Q: What unit cell volume has been measured for HC2F (C2/c, 48 atoms per cell, 233 K, diffraction)?
A: 559.1 Å³.

Task: give the experimental result for La2NiO4 (K2NiF4 type, I4/mmm, Z = 2).
Answer: unit cell volume 190.5 Å³